Y4Rh9Ge5 (#166) | r2SCAN | λe-ph: 0.50 | Σλ_ν/λ for the three lowest phonon branches (ν = 1–3): 19 % | SC transition temperature (Tc): 0.87 K | anisotropic superconducting transition temperature: 1.1 K | McMillan Tc: 1.0 K | critical temperature Tc estimated with the Allen–Dynes equation: 1.0 K
BaFeN2 (#64) | r2SCAN | average frequency weighted by the Ba partial VDOS: 93 cm-1 | average frequency weighted by the Fe partial VDOS: 291 cm-1 | average frequency weighted by the N partial VDOS: 426 cm-1
tetragonal YC2, (001) in-plane biaxial strain of +1% | HSE06 | cell volume per atom: 14.1 A^3/atom [lab value: unstrained YC2 (I4/mmm): volume 13.95 Å³/atom (diffraction)]
Ra3SnO (#221) | r²SCAN+rVV10 | ΔEf: -1.48 eV atom⁻¹
TaCoRuIn (F-43m) | r2SCAN | Ta 5d partial density of states at the Fermi level per eV per Ta atom: 0.43 | Co 3d partial density of states at the Fermi level per eV per Co atom: 0.35 | Ru 4d partial density of states at the Fermi level per eV per Ru atom: 0.40 | In 5s partial density of states at the Fermi level per eV per In atom: 0.012 | In 5p partial density of states at the Fermi level per eV per In atom: 0.20
Cr3GaC (#63) | r2SCAN | ΔEf: -0.03 eV atom⁻¹
Ag(111) coating on PbF2(110) (fluorite structure) | r²SCAN+rVV10 (remark: this method failed a lab check: a work of adhesion's change between two substrates) | W_sep: 0.470 J m⁻² | min(W_sep, 2γ_metal): 0.469 J m⁻² | wetting angle θ: 128 °
beta-Ba3Ge4 (#136) | r2SCAN | effective mass of electrons: 0.59 mₑ